Computed values

Formula  Space group  Case  Method  Entropy at 298.15 K [J/(mol K)]  measured
YScSb2  R-3m  -  DFT (r2SCAN)  150.32  -
rocksaline MoMgN₂  -  -  DFT (r2SCAN)  48.56  -
PdNb  P4/mmm, #123  -  PET-OMAD-S (machine-learned potential)  69.54  -
4H-Cu  P6₃/mmc, #194  -  PET-OMAD-S (machine-learned potential)  31.99  Cu (cubic, Fm-3m): standard entropy 33 J/(mol K)
CdCaO₂  R-3m, #166  -  DFT (r2SCAN)  93.24  -
PtS  P4₂/mmc, #131  -  DFT (r2SCAN)  55.82  standard entropy 13.16 cal/(mol K) (cooperite, 298.15 K)
Ca₂MgNBi  P4/mmm, #123  -  DFT (r2SCAN)  150.65  -
AgScTe₂  P-3m1, #164  -  DFT (r2SCAN)  181.88  -
MgCa₂S₃  P-3m1, #164  -  DFT (r2SCAN)  162.18  -
B3As2Sb  P3m1  -  PET-OMAD-S (machine-learned potential)  111.12  -
Bi₂O₂Se  I4/mmm, #139  under 10 GPa  PET-OMAD-S (machine-learned potential)  152.05  Bi2O2Se (I4/mmm): standard entropy 179.9 J/(mol K) (298 K, temperature dependence of measured decomposition pressure)
Ag₂SrSe₂  P-3m1, #164  -  DFT (PBEsol)  227.75  -